Computed values

r²SCAN gives La2Pt2Au3 (space group C2/m) a stiffness matrix element C$_{44}$ of 40.0 GPa, a stiffness matrix element C$_{55}$ of 29.1 GPa, a stiffness matrix element C$_{66}$ of 29.9 GPa, a stiffness matrix element C$_{15}$ of -2.2 GPa, a stiffness matrix element C$_{25}$ of 14.5 GPa and a stiffness matrix element C$_{35}$ of -4.8 GPa.

r²SCAN+rVV10 gives RbYSe$_{2}$ (space group No. 194) a hole eff. mass (ab plane) of 0.60 mₑ and a hole effective mass along the c axis of 38 mₑ.

r²SCAN with HSE06 band edges predicts that a substitutional Mg impurity at the Na site (MgNa) in Na$_{4}$AgF$_{5}$ (space group No. 71) (Wyckoff position 4i (0, 0, 0.2), at the chemical potential limit that most favours the defect) (remark: further charges may be stable) has a formation energy with the Fermi level at midgap of 1.93 eV.

r²SCAN shifted to the HSE06 gap gives SrZn(SeO$_{4}$)$_{2}$ (space group No. 148) a photon energy at which the direct absorption coefficient reaches 1 μm⁻¹ of 5.85 eV, a calculated blueshift of the absorption onset from the bandgap of 0.54 eV, a photon energy at which the direct absorption coefficient reaches 10 μm⁻¹ of 6.33 eV, an α at 589 nm (direct transitions only) of 0.00 per μm and an ideal solar cell efficiency for a 0.5 μm thick absorber with direct absorption only of 0.0 %.

r²SCAN predicts that CaAuZnGa$_{2}$ (space group No. 44) has a plasma frequency of 6.15 eV, a Fermi velocity v$_{F}$ (rms) of 8.89 ×10⁵ m/s, a product of resistivity and mean free path of 12.0 ×10⁻¹⁶ Ω m², a lowest Drude plasma frequency of 5.85 eV, an ω$_{p}$,max of 6.49 eV and a product of resistivity and electron mean free path along the most favourable axis of 11.7 ×10⁻¹⁶ Ω m².

r²SCAN+rVV10 gives La$_{6}$As$_{2}$PS$_{3}$ (space group No. 12) a mean Bader effective charge Q$_{B}$ of La of 1.64 e, a mean Bader effective charge Q$_{B}$ of As of -1.76 e, a mean Bader effective charge Q$_{B}$ of P of -1.84 e and a mean Bader effective charge Q$_{B}$ of S of -1.50 e.

r²SCAN gives Ba(ClO3)2 (space group Fdd2) (remark: signs depend on the cell's orientation) a lattice contribution to the linear electro-optic coefficient r$_{33}$ of -1.96 pm/V, a lattice contribution to the linear electro-optic coefficient r$_{42}$ of 1.51 pm/V, a lattice contribution to the linear electro-optic coefficient r$_{51}$ of 1.36 pm/V, a lattice contribution to the linear electro-optic coefficient r$_{23}$ of 0.88 pm/V and a lattice contribution to the linear electro-optic coefficient r$_{13}$ of -0.43 pm/V.

r²SCAN+rVV10 with HSE06 band edges predicts that a S antisite on the Zn site (SZn) in ordered Hg$_{0.75}$Zn$_{0.25}$S (space group No. 215) (at the defect's most favorable μ limit) has a formation energy with the Fermi level at midgap of 1.64 eV.

r²SCAN predicts that Ag3CuS2 (space group I41/a) (+0.8% biaxial strain in the (001) plane) has a strain perpendicular to the (001) plane of -0.784 %.

r²SCAN+SOC gives HfV$_{2}$O$_{7}$ (space group No. 205) a band gap E$_{g}$ including spin-orbit coupling (r2SCAN) of 3.04 eV.

HSE06+SOC gives W2MoTe4Se2 (space group P3m1) a Seebeck coefficient S$_{a}$ of the undoped material at room temperature of -189 μV/K, a Seebeck coefficient S$_{a}$ of the undoped material at 600 K of -129 μV/K and a Seebeck coefficient S$_{a}$ of the undoped material at 900 K of -123 μV/K.

r²SCAN gives Ba$_{2}$AgTl$_{3}$ (space group No. 8) a CIE L* of 79, an a* of 1, a CIE 1976 b* coordinate of -1 and a colour coordinate C* (CIELAB) of 2.

DD-r²SCANH gives WSSe (space group P-3m1) (-1.6% biaxial strain in the (0001) plane) a calculated E$_{g}$ of 1.38 eV. In experiments on WSSe (P3m1), the optical gap is 1.9 eV (film, 1 layer, 0 K, photoluminescence).

HSE gives ordered Cs$_{0.25}$K$_{0.25}$Rb$_{0.5}$LiTe (space group No. 107) ((001) in-plane biaxial strain of -1.5%) a calculated E$_{g}$ of 3.08 eV.

r²SCAN predicts that monoclinic SrCrO$_{4}$ has a static ε$_{r}$ of 9.0.

r²SCAN with HSE06 band edges gives a substitutional F impurity at the O site (FO) in Bi$_{2}$O$_{2}$(SeO$_{4}$) (space group No. 68) (8h site at (0.25, 0, 0.01)) a (+/−) defect level above the top of the valence band of 2.42 eV and a (+/−) defect level below the bottom of the conduction band of 1.11 eV.